First-principles data

r2SCAN+D3(BJ) predicts that C9H11NO3 (P1) (under an applied pressure of 1 GPa) (remark: without LO-TO splitting) has a highest Γ-point phonon frequency of 3376 cm⁻¹. MACE-MPA-0 (machine-learned potential) gives CaGa2P2O7 (R32) (remark: without LO-TO splitting) a highest Γ-point phonon frequency of 942 cm⁻¹. DFT-PBEsol predicts that VAg5Zn4 (P4/mmm) (remark: without LO-TO splitting) has a highest Γ-point phonon frequency of 225 cm⁻¹. r2SCAN+rVV10 predicts that Au2TeS (Cm) (remark: without LO-TO splitting) has a highest Γ-point phonon frequency of 315 cm⁻¹. DFT-r2SCAN gives Sc2O2(SeO3) (P21/c) (remark: without LO-TO splitting) a highest Γ-point phonon frequency of 884 cm⁻¹. DFT-r2SCAN predicts that CdGa4P4Se (R3m) (ε_[0001] = +1%, uniaxial) (remark: without LO-TO splitting) has a highest Γ-point phonon frequency of 370 cm⁻¹. Measurements on KCl (Fm-3m) find a highest zone-centre phonon of 145.4 cm⁻¹. B3LYP predicts that rock-salt KCl (Fm-3m) (remark: without LO-TO splitting) has a highest Γ-point phonon frequency of 127 cm⁻¹. MACE-MPA-0+D3(BJ) (machine-learned potential) gives Lu2HfZrN2O4 (C2) (remark: without LO-TO splitting) a highest Γ-point phonon frequency of 820 cm⁻¹. DFT-PBEsol predicts that ZrRuAl (Cmcm) (remark: without LO-TO splitting) has a highest Γ-point phonon frequency of 422 cm⁻¹. PET-OMat-S (machine-learned potential) gives LaZnSi (P6_3/mmc) (remark: without LO-TO splitting) a highest Γ-point phonon frequency of 316 cm⁻¹. r2SCAN+D3(BJ) predicts that C18H16N2O4 (P-1) (under an applied pressure of 4.5 GPa) (remark: without LO-TO splitting) has a highest Γ-point phonon frequency of 3265 cm⁻¹. PET-OMat-S (machine-learned potential) gives CdHgS2 (R3m) (remark: without LO-TO splitting) a highest Γ-point phonon frequency of 277 cm⁻¹. In the lab, MoSSe (Janus 2H-type monolayer, P3m1) shows a highest zone-centre phonon of 441 cm⁻¹ (monolayer, 298 K, Raman). PET-OMat-S+D3(BJ) (machine-learned potential) gives 3R-MoSSe (remark: without LO-TO splitting) a highest Γ-point phonon frequency of 437 cm⁻¹. DFT-HSE06 gives La2Zn2AsSbO2 (P4mm) ((001)-plane biaxial strain: +1.6%) (remark: without LO-TO splitting) a highest Γ-point phonon frequency of 400 cm⁻¹. DFT-HSE06 gives MnNiCu2 (I4/mmm) (remark: without LO-TO splitting) a highest Γ-point phonon frequency of 257 cm⁻¹. r2SCAN+D3(BJ) gives HfZrS4 (P2/m) (-3% [010] uniaxial strain, lateral dimensions fixed) (remark: without LO-TO splitting) a highest Γ-point phonon frequency of 358 cm⁻¹.